DFT results

r2SCAN+rVV10 gives SrPtIn4 in Cmcm a volume per atom of 24 Å³/atom.
DFT (r2SCAN) predicts that AgGa2Si2AsP4 in C2 has a volume per atom of 20 Å³/atom.
PET-OMat-S (machine-learned potential) predicts that La2ZnIrO6 in P2_1/c has a volume per atom of 13 Å³/atom.
r2SCAN-L gives SiGe in P-4m2 a volume per atom of 21 Å³/atom.
r2SCAN+rVV10 gives CeSbTe in Pnma a volume per atom of 30 Å³/atom. When it is measured, the volume is 30.15 Å³/atom (diffraction).
vdW-DF3-opt2 gives AuSe in C2/m a volume per atom of 23 Å³/atom. In experiments on it, the volume is 23.02 Å³/atom (diffraction).
r2SCAN+rVV10 gives HfZr3Ga4Sb4 in I4mm a volume per atom of 21 Å³/atom.
mBEEF predicts that Pd7In in Fm-3m has a volume per atom of 15 Å³/atom.
r2SCAN+rVV10 gives Al2GeS in I-42d a volume per atom of 22 Å³/atom.
r2SCAN+rVV10 gives TlSbH2F8 in C2/m a volume per atom of 14 Å³/atom.
DFT (r2SCAN) gives Ba2WO5 in Pnma ([100] axis strained uniaxially by +3.6%) a volume per atom of 16 Å³/atom.
r2SCAN+rVV10 predicts that Cu4OI2 in Ccce has a volume per atom of 21 Å³/atom.
hybrid DFT (HSE06) predicts that SrS in R3m has a volume per atom of 28 Å³/atom. In the lab, SrS (Fm-3m) shows a volume of 27.26 Å³/atom (diffraction).
DFT (r2SCAN) gives Sc8As3Te4S in R-3m a volume per atom of 23 Å³/atom.
DFT (r2SCAN) gives LiHoZrS4 in Imma a volume per atom of 23 Å³/atom.
DFT (r2SCAN) gives La2HfZrO7 in Cm a volume per atom of 18 Å³/atom.
r2SCAN+rVV10 predicts that RbK2IBr4 in C2/c has a volume per atom of 40 Å³/atom.
DFT (r2SCAN) gives Sc2CoAg in P4/mmm (at 3 GPa) a volume per atom of 17 Å³/atom.
r2SCAN+rVV10 predicts that TlBaPSe4 in P2_1/m has a volume per atom of 30 Å³/atom.
r2SCAN+rVV10 gives Rb2TcI4Br2 in C2/m a volume per atom of 37 Å³/atom.
r2SCAN+rVV10 predicts that C10H12Cu2N10O2 in P2_1/c has a volume per atom of 10 Å³/atom.
DFT (LDA) predicts that LiBaSH in P4/nmm has a volume per atom of 20 Å³/atom.
DFT (r2SCAN) predicts that FeNi9Al2 in P4/mmm has a volume per atom of 11 Å³/atom.
DFT (r2SCAN) gives K4CaZn3F12 in Im-3m a volume per atom of 14 Å³/atom.
hybrid DFT (HSE06) predicts that GeS2 in I-42d ((100) plane strained biaxially by +1%) has a volume per atom of 25 Å³/atom. In experiments on unstrained GeS2 (I-42d), the volume is 22.88 Å³/atom (diffraction).
DFT (LDA) gives Ba2CaWO6 in I4/m a volume per atom of 14 Å³/atom. Measurements on it find a volume of 14.81 Å³/atom (diffraction).
vdW-DF2 gives NiSnO3 in R-3 a volume per atom of 12 Å³/atom.
DFT (PBEsol) gives Mg3TaNb2Pt6 in Cmmm a volume per atom of 16 Å³/atom.
r2SCAN+rVV10 gives zinc-blende MgS a volume per atom of 23 Å³/atom. In the lab, MgS (Fm-3m) shows a volume of 17.61 Å³/atom (diffraction).
DFT (PBEsol) predicts that Ba2TlVO6 in R-3 has a volume per atom of 14 Å³/atom.
DFT (r2SCAN) gives HgGa2S2 in P-6m2 a volume per atom of 25 Å³/atom.
HISS gives MgGa2Se4 in P-42m a volume per atom of 25 Å³/atom.